crystal & space group & case & method & remark & result & measured \\
\hline
olivine-type LiCoPO$_4$ & - & - & HSE06 & - & calculated minimum direct band gap 4.56 eV & optical gap 4.6 eV (powder, main absorption edge in diffuse reflectance) \\
Y3Ag2Au & P-3m1 & - & r2SCAN & - & product of resistivity and electron mean free path along the least favourable axis 14.3 ×10⁻¹⁶ Ω m² & - \\
Y$_2$Hf$_2$N$_3$ & #12 & - & r2SCAN & - & lightness (L*) 68; CIELAB a* 5; b* (CIELAB color) 2; CIELAB chroma C* 5 & - \\
largely disordered Pb3La on amorphous Al2O3 & - & - & r2SCAN & a learned potential made the glass & Φ$_m$ of the separated electrode 2.999 eV; unrelaxed W$_{sep}$ 1.381 J/m² & - \\
EuB$_{12}$H$_{12}$ & #159 & - & r2SCAN & - & formation energy -0.4 eV per atom & - \\
C$_{12}$H$_9$ClMnN$_8$ & #2 & - & r2SCAN+rVV10 & - & cell volume per atom 11 Å3/atom & - \\
Al1 Ge1 O6 Ta1 & P4$_{2}$nm & - & BEEF-vdW & - & harmonic mean of the directional hole effective masses 1.709 m_0 & - \\
RbGdSe$_2$ & #166 & - & r2SCAN+rVV10 & - & electron density-of-states effective mass 1.1 m_0; N$_C$ (300 K) 2.9e+19 per cm³; E(next same-spin CB) − E(lowest CB) 0.26 eV; effective hole mass 0.82 m_0; density-of-states mass m$_d$* for holes 1.5 m_0; effective density of states at the valence band edge at room temperature 4.6e+19 per cm³ & - \\
ZnMn$_2$O$_4$ & #70 & - & r2SCAN+U & - & principal EFG component V$_{zz}$ at the Zn site -1.15 ×10²¹ V/m²; EFG asymmetry parameter η at the Zn site 0.32; Zn quadrupolar coupling constant C$_Q$ (absolute value) 3.40 MHz; Zn NQR frequency ν$_{NQR}$ (highest line) 1.00 MHz; principal EFG component V$_{zz}$ at the Mn site 1.72 ×10²¹ V/m²; EFG asymmetry parameter η at the Mn site 0.34 & - \\
wurtzite GaN & #186 & complex formed by a S-for-N substitution and a H interstitial defect & HSE06 & - & transition level (+2/0) above E$_v$ 2.18 eV; transition level (+2/0) below E$_c$ 1.02 eV & - \\
Sb$_2$TeS$_2$ & #166 & - & GW (G₀W₀@r2SCAN) & - & calculated minimum direct band gap 1.22 eV; Z factor at the valence band edge 0.74; quasiparticle renormalization factor Z at the CBM 0.77; calculated band gap in the presence of spin-orbit coupling 1.06 eV; calculated direct band gap with SOC 1.13 eV & - \\
HoCrO$_4$ & #98 & - & r2SCAN+U & - & mean atomic spin moment of chromium including its induced spin density 1 Bohr magnetons & - \\
Sc$_2$SSe$_2$ & #109 & at p = 2 GPa & PBEsol & - & 50th-percentile optical transition energy 4.463 eV & - \\
cotunnite-type BaH$_2$ & - & - & r2SCAN & - & calculated minimum direct band gap 3.84 eV & - \\
Sr$_2$Rh$_4$GeSb$_3$ & #115 & - & r2SCAN & - & cell volume per atom 21 Å3/atom & - \\
C$_{40}$H$_{24}$F$_4$N$_2$O$_8$Ru$_2$ & #2 & - & r2SCAN+rVV10 & - & mean Bader charge on nitrogen atoms -1.27 e; mean Bader charge on hydrogen atoms 0.08 e; mean Bader charge on ruthenium atoms 1.27 e; mean Bader charge on carbon atoms 0.26 e; mean Bader charge on oxygen atoms -1.19 e; mean Bader charge on fluorine atoms -0.69 e & - \\
NiGa(BO3)2 & P-1 & - & r2SCAN+U & - & bulk modulus 180 GPa & - \\
In$_2$NP & #25 & - & PBEsol & - & lowest optical phonon frequency at Γ (imaginary shown as negative) 48.91 1/cm & - \\
Ni5Pt4Au & P4/mmm & - & r2SCAN + SOC & - & spin-only saturation magnetization μ₀M_s 0.51 T & - \\
Zr3Au2Al & Fd-3m & - & r2SCAN & metallic, and in good metals electrons carry most of the heat & κ$_{el}$ at room temperature from the Wiedemann–Franz relation 3.6 W/(m·K); K/μ 2.91; speed of longitudinal sound waves 4.44 km s⁻¹; transverse sound velocity 2.15 km s⁻¹; Debye sound velocity v$_D$ 2.42 km s⁻¹; Debye temperature 267 K; amorphous limit of the lattice thermal conductivity 0.67 W/(m·K) & - \\
BaBe2Si2O7 & Pmn21 & Al on Si's site & r2SCAN with HSE06 band edges & - & zero-phonon line for electron capture in charge state 0 6.08 eV; mean energy of the phonons coupled to electron capture by a center of charge 0 75 meV; peak photon energy emitted if electron capture by the 0 charge state is radiative 4.78 eV & - \\
LiAcOTe & #129 & - & r2SCAN & - & principal EFG component V$_{zz}$ at the O site 0.21 ×10²¹ V/m²; EFG asymmetry parameter η at the O site 0.00; O quadrupolar coupling constant C$_Q$ (absolute value) 0.128 MHz; O NQR frequency ν$_{NQR}$ (highest line) 0.038 MHz; principal EFG component V$_{zz}$ at the Te site 1.44 ×10²¹ V/m²; EFG asymmetry parameter η at the Te site 0.00 & - \\
GdNpCl$_6$ & #5 & - & r2SCAN+rVV10 shifted to the HSE06 gap & - & direct absorption edge (α = 1 μm⁻¹) 3.66 eV; calculated onset energy in excess of the band gap E$_g$ 0.01 eV; direct absorption edge (α = 10 μm⁻¹) 3.88 eV; direct absorption coefficient at 589 nm 0.00 per μm; ideal solar cell efficiency η (thickness L = 0.5 μm, direct absorption) 0.6 % & - \\
HfTi$_2$N$_2$ & #71 & - & PBEsol+DMFT at 600 K with a fixed double counting & - & magnetic-ion character at the poorer band edge in DMFT, set to 0 if gapless or if a wide band determines the gap 0.00 % & - \\